Compound & Symmetry & Case & Method & Remark & Result & lab value \\
\hline
Al$_4$CuMg & #63 & - & r²SCAN & - & calculated density 3.24 g/cm3; energy relative to competing phases 49 meV/atom; atomisation energy per atom 3.41 eV/atom; total DOS at the Fermi energy 0.31 per eV per atom & - \\
RbIn$_3$Cr$_2$O$_{14}$H$_6$ & #166 & - & r²SCAN & - & mean atomic volume 12.3 Å³ per atom & - \\
ZnLa$_5$ & #12 & - & r²SCAN & - & product of resistivity and electron mean free path along the least favourable axis 24.6 ×10⁻¹⁶ Ω m² & - \\
3R-ZrCl$_2$ & #160 & - & r2SCANh & - & mean atomic volume 22.5 Å³ per atom & volume 21.33 Å³/atom (diffraction) \\
amorphous Sb21As10Se69 & - & - & r2SCAN+rVV10 & a learned potential made the glass; this method failed its lab check; its conductivities tend to be low & 100 K thermal conductivity by the Allen-Feldman (AF) method 0.144 W m-1 K-1; 150 K thermal conductivity by the Allen-Feldman (AF) method 0.151 W m-1 K-1; 200 K thermal conductivity by the Allen-Feldman (AF) method 0.154 W m-1 K-1; 250 K thermal conductivity by the Allen-Feldman (AF) method 0.155 W m-1 K-1; 400 K thermal conductivity by the Allen-Feldman (AF) method 0.157 W m-1 K-1; 500 K thermal conductivity by the Allen-Feldman (AF) method 0.157 W m-1 K-1 & - \\
CdBa$_2$P$_2$ & #36 & - & PET-MAD-S 1.6 (machine-learned potential) & - & E$_f$ -1.11 eV/atom & - \\
SnSr$_2$SbAs & #11 & - & r2SCAN+rVV10 shifted to the HSE06 gap & - & principal refractive index at 589 nm (33° from a) 3.46; index of refraction at 589 nm for light polarized 16° from the c-axis 4.31; real part of the refractive index for E ∥ b at 589 nm 4.76 & - \\
ZrCdK$_2$O$_4$ & #82 & - & GGA-PBEsol & - & wavenumber of the lowest-lying optical phonon at the Brillouin zone centre (negative if imaginary) 83.86 cm^-1 & - \\
CuPd$_4$Y$_5$ & #123 & - & r²SCAN & metallic, and in good metals electrons carry most of the heat & B/G 2.78; longitudinal speed of sound 4.32 km s⁻¹; transverse wave speed c$_T$ 2.13 km s⁻¹; mean sound velocity v$_m$ 2.39 km s⁻¹; characteristic Debye temperature Θ 257 K; κ$_{min}$ 0.62 W m-1 K-1 & - \\
Ca$_7$K$_2$ & #164 & - & r2SCAN+rVV10 & - & calculated density 1.40 g/cm3; atomisation energy per atom 1.88 eV/atom; total DOS at the Fermi energy 0.635 per eV per atom & - \\
CuCo2Al3 & P4/mmm & - & HSE & - & single-crystal elastic constant C33 205.2 GPa; single-crystal elastic constant C44 138.4 GPa; ν$_{VRH}$ 0.234; polycrystalline longitudinal elastic wave velocity v$_l$ 7.060 km s⁻¹; shear sound speed (polycrystalline) 4.163 km s⁻¹; Debye characteristic temperature from elastic data 603.5 K & - \\
InAg$_2$MgF$_7$ & #74 & Hg-for-In substitution, 1 out of 4 & WC & doubtful: it includes the strain energy of another functional's geometry & substitution energy E$_{sub}$ 3.74 eV & - \\
Ga$_4$NP$_2$Sb & #156 & - & PET-OMat-S (machine-learned potential) & - & K$_0$ 67 GPa & - \\
Al$_5$Ni$_4$Co & #156 & -1.2% (0001) biaxial strain & GGA-PBEsol & - & mean atomic volume 12.3 Å³ per atom & - \\
Hf2MnPt & P4/mmm & - & r²SCAN & - & ⟨V$_{Bader}$⟩(Hf) 13.6 Å^3; ⟨V$_{Bader}$⟩(Mn) 17.1 Å^3; ⟨V$_{Bader}$⟩(Pt) 23.1 Å^3 & - \\
zinc-blende InP & #216 & N-for-P substitution paired with an O-for-P substitution & HSE & - & E(+1/0) - E$_{VBM}$ 1.15 eV; E$_{CBM}$ - E(+1/0) 0.20 eV; E(0/-1) - E$_{VBM}$ 1.24 eV; E$_{CBM}$ - E(0/-1) 0.12 eV & - \\
CaLa2Pt2 & P4/mbm & - & r²SCAN & - & shear modulus G 16.0 GPa; modulus of elasticity in tension 44.4 GPa; ν 0.39; calculated density 8.85 g/cm3; B 68.7 GPa; universal anisotropy 1.2 & - \\
Al$_2$Ge$_2$O$_7$ & #15 & Ge-on-Al antisite, in the growth regime where the defect forms most readily & r2SCAN with HSE06 band edges & - & E$_{form}$ at the VBM (q = +1) -2.65 eV; E$_{form}$ at the VBM (q = -1) 6.16 eV & - \\
La2MgNiBi & P4/mmm & - & r2SCAN+rVV10 & - & ⟨ε$_2$^inter⟩ (800–2500 nm) 17 & - \\
sulvanite-type TaCu$_3$Te$_4$ & - & Mg-for-Cu substitution, in the growth regime where the defect forms most readily & r2SCAN+rVV10 with HSE06 band edges & further charges may be stable & E$_{form}$ at the VBM (q = +1) 0.38 eV; E$_{form}$ at the VBM (q = 0) 1.58 eV & - \\
In$_2$MgSe$_4$ & #111 & - & r2SCAN+rVV10 & - & conduction-band effective mass parallel to the ab plane 0.17 m_0; electron effective mass along [001] 0.20 m_0 & - \\
Rh$_5$Sc$_6$Ge & #71 & - & r²SCAN & - & EFG V$_{zz}$ (Ge) 0.92 ×10²¹ V/m²; EFG asymmetry parameter η at the Ge site 0.76; Ge quadrupolar coupling constant C$_Q$ (absolute value) 4.38 MHz; highest nuclear quadrupole resonance frequency of germanium 0.695 MHz & - \\
Bi$_3$SeCl$_7$ & #156 & - & r2SCAN+rVV10 & - & centroid of the occupied Cl 3p PDOS (E$_{VBM}$ = 0) -2.04 eV & - \\
Nd$_2$CuS$_2$O$_{14}$Te$_2$ & #2 & - & HSE & 4f moments left out & max. abs. magnetic moment per Cu atom (within atomic spheres) 0.76 μB & - \\
Rh$_5$Ni$_2$Fe & #139 & - & r²SCAN & - & shortest Ni–Rh distance 2.58 Å; shortest Fe–Rh distance 2.65 Å & - \\
fcc Ni & - & - & phonons alone in PBEsol, with the spins held in order, at 300 K & - & phonon-limited electron mean free path at room temperature 70.1 nm; phonon-limited electrical resistivity at room temperature 1.70 uOhm cm & resistivity 6.844 μΩ cm (cubic, 300 K) \\
Ag$_4$La$_5$Si & #123 & - & r²SCAN & - & E$_f$ -0.35 eV/atom & - \\
BiInBa$_3$ & #12 & - & r2SCAN+rVV10 & - & average Ba Bader charge 1.09 e; average In Bader charge -1.54 e; average Bi Bader charge -1.73 e & - \\
CoCdGe$_2$O$_6$ & #15 & - & r2SCAN+U & - & largest magnetic moment from the spin density integrated over an atomic sphere 2.63 μB & - \\
wurtzite ZnO & - & In-for-Zn substitution paired with an O-site vacancy & r²SCAN & - & metastable E(+3/+2) - E$_{VBM}$ -0.09 eV; metastable E(+2/+1) - E$_{VBM}$ -0.28 eV & - \\
AlPt$_2$Ti$_2$Sb(001) surface & #122 & Ti$_2$AlSb termination above 2 Pt, from the bulk band edges & r²SCAN & - & E$_{vac}$ − E$_{VBM}$ 4.52 eV & - \\
fluorite-type LaH$_2$ & - & - & r²SCAN & - & optical dielectric constant (real part, 633 nm) 3.9; imaginary part of the relative permittivity at 633 nm 11 & - \\